First-principles data

r2SCAN+rVV10 run on Nb3CrS6 (P6322) finished: largest atomic moment = 2.78 μB, magnetisation = 0.20 T, size of the spin polarisation at Fermi level = 89 %, lead of parallel spins over the best other order = 17 meV per magnetic atom; vs experiment: saturation moment per atom 0.27 μB (magnetometry)
r2SCAN+U run on Ca8Ni15SiO39H (Pm) (remark: the magnetic order is undecided) finished: largest atomic moment = 1.62 μB, magnetisation = 0.01 T, size of the spin polarisation at Fermi level = 13 %, lead of parallel spins over the best other order = -3 meV per magnetic atom
r2SCAN+U run on Mn24GeSi7O32F16 (Cm) finished: largest atomic moment = 4.22 μB, magnetisation = 0.00 T, lead of parallel spins over the best other order = -23 meV per magnetic atom
r2SCAN run on Ca3Sb (P42/n) (remark: the magnetic order is undecided) finished: largest atomic moment = 0.03 μB, magnetisation = 0.01 T, size of the spin polarisation at Fermi level = 11 %
r2SCAN+U run on Ga2PtCoO6 (P-1) finished: largest atomic moment = 2.60 μB, magnetisation = 0.00 T, lead of parallel spins over the best other order = -1 meV per magnetic atom
HSE06+D3 run on VSe2 (Pa-3) finished: largest atomic moment = 2.44 μB, magnetisation = 0.60 T, lead of parallel spins over the best other order = 74 meV per magnetic atom
r2SCAN run on Au2Hf (I4/mmm) (remark: the magnetic order is undecided) finished: largest atomic moment = 0.09 μB, magnetisation = 0.04 T, size of the spin polarisation at Fermi level = 27 %, lead of parallel spins over the best other order = 4 meV per magnetic atom
r2SCAN run on LiCuMn7Te12 (P-3m1) finished: largest atomic moment = 4.22 μB, magnetisation = 0.55 T, size of the spin polarisation at Fermi level = 100 %, lead of parallel spins over the best other order = 14 meV per magnetic atom